Simulation summary

Calculations on lithium copper sulfide (LiCu4S4) (No. 164) with AM05 yield an average volume per atom of 15.3 Å^3/atom.

Calculations on the Ba-Pd-Ga compound BaPd5Ga3 (No. 63) with r2SCAN yield an average volume per atom of 18.9 Å^3/atom.

With LDA, we obtain for chalcopyrite cadmium silicon arsenide an average volume per atom of 23.0 Å^3/atom.

Calculations on the Zr-Cu-Al compound Zr2CuAl4 (No. 63) with r2SCAN yield an average volume per atom of 17.1 Å^3/atom.

With rev-vdW-DF2, we obtain for Cs4TeHI (I4mm) an average volume per atom of 47.1 Å^3/atom.

Calculations on sodium americium niobium oxide (NaAmNb4O12) (No. 139) with r2SCAN yield an average volume per atom of 13.5 Å^3/atom.

With r2SCAN, we obtain for Si6B7P7H36 (No. 160) an average volume per atom of 16.0 Å^3/atom.

Calculations on CrP2O7 (No. 4) with r²SCAN+U yield an average volume per atom of 12.4 Å^3/atom.

With r2SCAN, we obtain for CaCl2 (Pbca) an average volume per atom of 25.1 Å^3/atom. As measured, CaCl2 (Pnnm) has a volume of 28.09 Å³/atom (diffraction).

With r²SCAN+rVV10, we obtain for the Ca-Al compound CaAl3 (No. 194) an average volume per atom of 20.8 Å^3/atom.

With PET-OMat-S (machine-learned potential), we obtain for Cu3Ag3Sn2 (P21/m) (2 + 2 superlattice) an average volume per atom of 17.1 Å^3/atom.

Calculations on the Ti-Ta-Mo compound TiTaMo (No. 8) (spin polarization neglected) with r²SCAN+rVV10 yield an average volume per atom of 16.6 Å^3/atom.

Calculations on ordered LaIn0.5Ga1.5Al2 (No. 38) ([001] axis strained uniaxially by -0.8%) with HSE06 yield an average volume per atom of 21.3 Å^3/atom.

With r²SCAN+U, we obtain for ilmenite-type MnNiO3 an average volume per atom of 9.5 Å^3/atom.

With PBEsol, we obtain for ytterbium nickel silicide (YbNi2Si2) (No. 139) (-1.5% isotropic strain within the (100) plane) an average volume per atom of 14.2 Å^3/atom.

With r2SCAN, we obtain for HfFe2P2 (P-3m1) an average volume per atom of 14.5 Å^3/atom.